Calculated properties

HSE06 run on tsumgallite (GaO(OH)) finished: calculated Eg (direct) = 5.47 eV; vs lab value: GaO(OH) (Pnma): band gap = 4.9 eV (nanostructure, UV-vis absorption)
PBEsol run on chalcopyrite AlGaN2 (remark: without LO-TO splitting) finished: highest Γ-point phonon frequency = 712 cm-1
revTPSS run on rock salt SrS [Fm-3m] finished: directionally averaged hole effective mass (harmonic mean) = 0.533 m_0
PBE run on monoclinic cesium cadmium bromide Cs2CdBr4 [P21/m] finished: D_calc = 3.65 g/cm^3, decomposition energy (negative if stable) = -11 meV/atom, cohesive energy = 2.56 eV atom⁻¹
PET-OMAD-S (machine-learned potential) run on cubic BN [F-43m], external pressure of 10 GPa finished: polycrystalline shear modulus in the Voigt-Reuss-Hill approximation = 348.8 GPa, E_Hill = 812.5 GPa, c11 = 752.0 GPa, c12 = 229.9 GPa, c44 = 423.4 GPa, ν (Hill average) = 0.165; vs lab value: BN (F-43m) at ambient pressure: C11 = 820 GPa, C12 = 190 GPa; BN (cubic (c-BN), F-43m) at ambient pressure: shear modulus = 405 GPa; BN (cubic, F-43m) at ambient pressure: Young's modulus = 850 GPa (ceramic, 298 K), C44 = 480 GPa, Poisson's ratio = 0.15
r²SCAN run on BaIr2In9 [P6/mmm] finished: D_calc = 8.65 g/cm^3, decomposition energy (negative if stable) = -18 meV/atom, cohesive energy = 3.55 eV atom⁻¹, Fermi-level density of states = 0.16 per eV per atom
HSE06 run on BaAl2Se4 [P4/nbm] finished: calculated Eg (direct) = 4.08 eV
r2SCAN+rVV10 run on Hf3TiTe2 [C2/m] finished: mean atomic volume = 22.9 A^3/atom
PBE+U run on NaMnAsPO7 [P1] finished: formation enthalpy = -2.08 eV atom⁻¹
r²SCAN run on tetragonal Li-Sn compound Li2Sn3 [P4/mmm] finished: net magnetic moment μ = 0.00 μB per atom
r²SCAN run on TiMoN [P3m1] finished: 300 K lattice-scattering resistivity in the basal plane = 21.11 uOhm cm, phonon-induced electrical resistivity in the c direction at 300 K = 17.23 uOhm cm, λ = 0.459, electron mean free path at 300 K = 5.892 nm
HSE06 run on tetragonal strontium zinc oxide SrZnO2 [I-42d] finished: net magnetic moment μ = 0.00 μB per atom
PBE run on trigonal CaLaIO6 [P-31c], spin-restricted finished: D_calc = 4.90 g/cm^3, cohesive energy = 4.79 eV atom⁻¹
r²SCAN run on orthorhombic Ta-Cu-Ga compound Ta6Cu4Ga3 [P212121] finished: D_calc = 13.30 g/cm^3, decomposition energy (negative if stable) = 5 meV/atom, cohesive energy = 5.73 eV atom⁻¹, Fermi-level density of states = 0.51 per eV per atom
r²SCAN run on Ti2AlC MAX phase finished: room-temperature resistivity = 11.1 uOhm cm; vs lab value: resistivity = 23 μΩ cm (300 K)
PBE run on orthorhombic hafnium zirconium titanium oxide HfZr2TiO8 [Cmmm], -3% equibiaxial strain in (001) (remark: doubtful) finished: total (electronic + ionic) dielectric constant = 76.2
PBEsol run on trigonal NaRh2O4H [P-3m1] finished: formation enthalpy = -1.05 eV atom⁻¹
PBEsol run on δ′-NbN [P63/mmc], +1.2% equibiaxial strain in (0001) finished: 300 K lattice-scattering resistivity in the basal plane = 16.33 uOhm cm, phonon-induced electrical resistivity in the c direction at 300 K = 13.13 uOhm cm, λ = 0.203, electron mean free path at 300 K = 14.28 nm; vs lab value: unstrained NbN (Fm-3m): electron–phonon coupling constant = 0.906 (by McMillan's formula); unstrained NbN (fcc, Fm-3m): resistivity = 78 μΩ cm; unstrained NbN (phase not stated): resistivity = 60 μΩ cm (300 K, prepared by powder nitridation)
r²SCAN run on InAl2N3 [P63mc] finished: total (electronic + ionic) dielectric constant = 9.5
HSE06 run on tetragonal bismuth titanium oxide Bi4Ti3O12 [I4/mmm] finished: calculated E_gap = 2.84 eV; vs lab value: Bi4Ti3O12 (orthorhombic layered perovskite (Aurivillius), Aea2): band gap = 3.33 eV (powder, UV-vis diffuse reflectance spectroscopy)
r2SCAN, averaged at 300 K run on tetragonal BaGa4As4O13 [I-4] finished: ⟨mh*⟩ = 7.33 m_0
r²SCAN run on orthorhombic iron phosphide FeP3 [Pnma] finished: formation enthalpy = -0.35 eV atom⁻¹
r²SCAN run on TiBe2C2 [P-3m1] finished: formation enthalpy = -0.55 eV atom⁻¹
PBEsol run on hexagonal thorium zirconium boride ThZrB4 [P6/mmm] finished: net magnetic moment μ = 0.00 μB per atom
r2SCAN+rVV10 run on tetragonal ThSbTe [P4/nmm] finished: solar-weighted absorptance of a planar surface = 55 %, −Re(ε)/Im(ε) at a wavelength of 532 nm = 0.00, reflectance at 532 nm = 36 %, visible light transmittance of a film 10 nm thick = 43 %
PBEsol run on B2 TiFe, using the TiRe cell parameters finished: avg. NN distance rNN = 2.669 Å, average distance from the Fe site to its 8 nearest neighbors = 2.669 Å
PW91+SOC run on α-Sn [Fd-3m], +2% uniaxial strain along [111], other dimensions held finished: calculated E_gap = 0.00 eV; vs lab value: unstrained Sn (α, Fd-3m): band gap = 0.0 eV (0 K)
PBEsol run on L12 LaPd3 finished: calculated E_gap = 0.00 eV; vs lab value: band gap = 0 eV (a metal, no gap)
r²SCAN run on tetragonal LaC2, +2.4% equibiaxial strain in (001) finished: in-plane ρλ product = 16.09 10⁻¹⁶ Ω m², ρ0λ along c = 9.807 10⁻¹⁶ Ω m², E_strain = 12.23 meV/atom, average in-plane stress (tensile positive) = 4.484 GPa
r2SCAN+rVV10 run on trigonal Ti3C2F2 [P-3m1] finished: D_calc = 4.48 g/cm^3, decomposition energy (negative if stable) = -27 meV/atom, cohesive energy = 6.61 eV atom⁻¹, Fermi-level density of states = 0.27 per eV per atom
GW (G0W0@PBE) run on CuAu-ordered Ga2PAs [P-4m2] finished: calculated Eg (direct) = 1.874 eV; vs lab value: GaP0.5As0.5 (alloy, F-43m): smallest direct gap = 2.04 eV (polycrystal, 1e+17 carriers per cm³, 300 K, electroreflectance)
MACE-MPA-0 (machine-learned potential) run on Sc2GeSiO7 [Cm] finished: incompressibility = 148 GPa